- Zr3NiPdAuAl3 (P-6): r²SCAN electrons per atom (filled shells, Zr 4d) 3.0, band centre from the Fermi level (filled shells, Zr 4d) -2.17 eV, electrons per atom (filled shells, Ni 3d) 8.8, band centre from the Fermi level (filled shells, Ni 3d) -2.41 eV, electrons per atom (filled shells, Pd 4d) 9.1, band centre from the Fermi level (filled shells, Pd 4d) -4.05 eV
- Mn3Ga (Fm-3m): r²SCAN states at the Fermi level per eV per atom of its element (Mn 3d) 0.57, states at the Fermi level per eV per atom of its element (Ga 4s) 0.023, states at the Fermi level per eV per atom of its element (Ga 4p) 0.26
- Sc6P5Cl (C2/m): r²SCAN volume 19 Å³ per atom
- NaLiTiN2 (C2/m): HSE06 computed least direct gap 3.29 eV, computed band gap with spin-orbit coupling 3.02 eV
- scheelite-type SrMoO4: r²SCAN lattice constant a 5.411 Å, lattice constant c 11.987 Å; vs measured: a = 5.403, c = 12.041 Å (powder XRD)
- HfFeRhAl (F-43m): r²SCAN elastic constant (C11) 330 GPa, elastic constant (C12) 98.3 GPa, elastic constant (C44) 116 GPa
- Sr3MoO6 (R-3), Ta on Mo's site: the study of a defect in DD-RSH-CAM (with r2SCAN's lattice and size correction) defect's donor level by DD-RSH-CAM, below the conduction-band bottom 3.48 eV, defect's acceptor level by DD-RSH-CAM, above the valence-band top 2.23 eV, defect's deepest level by DD-RSH-CAM, from the nearer band edge 2.23 eV
- Rb3Ca2RhO6 (C2/m): r2SCAN shifted to the HSE06 gap onset of direct absorption at 10 per μm 1.74 eV, efficiency of an ideal solar cell 0.5 μm thick by direct absorption 17.0 %